Simulation summary

Cu3Si4 (space group I4/mmm) was studied in r2SCAN meta-GGA, where its calculated VBM–CBM gap equals 0.00 eV.
A neutral vacancy on the Ta sublattice (site 3 of 3) in Ta6NbWC8 (space group Immm) (32-site supercell) was studied in DFT-LDA, where its average DOS within approximately ±0.4 eV of the Fermi level equals 0.329 states/eV per atom.
Experimentally, NaVO3 (C2/c) has a band gap of 3.1 eV (powder, 295 K, diffuse reflectance). NaVO3 (space group Cc) was studied in DD-r2SCANH, where its calculated VBM–CBM gap equals 3.90 eV.
BaAg2SiSe2S2 (space group C2) was studied in HSE06 hybrid DFT, where its clamped-ion dielectric permittivity ε(∞) equals 5.84, its refractive index n equals 2.42, its linear birefringence equals 0.169, its electronic zero-frequency reflectivity R(0) equals 0.172 and its optical polarizability equals 28.6 Å³ per formula unit.